| Compound | Space group | observed | Functional | Volume [Å3/atom] |
|---|---|---|---|---|
| chalcopyrite-type CuPN2 | - | - | GAM | 10 |
| tetragonal NbSiSe | P4/nmm, no. 129 | - | rVV10 | 19 |
| CsCl-type CdTm | Pm-3m, no. 221 | volume 24.21 Å³/atom (diffraction) | r2SCAN | 25 |
| triclinic CdCaGe2As4 | P1, no. 1 | - | PBEsol | 24 |
| rhombohedral AsTeI | R3m, no. 160 | - | HSE06+D3 | 30 |
| trigonal Bi2MgO6 | P-31m, no. 162 | - | r2SCAN | 13 |
| orthorhombic Sc2Cu2Ra4O9 | Fmmm, no. 69 | - | r2SCAN | 17 |
| cubic CoBe3S4 | P-43m, no. 215 | - | r2SCAN | 15 |
| cubic PdPtTi6 | Pm-3, no. 200 | - | PBEsol | 16 |
| monoclinic ordered Mg0.2Zn0.8S0.6Te0.4 | Cm, no. 8 | - | HISS+SOC | 24 |
| rhombohedral AcSI | R-3m, no. 166 | - | r2SCAN+rVV10 | 38 |
| cubic In3RuY4 | Im-3m, no. 229 | - | r2SCAN | 25 |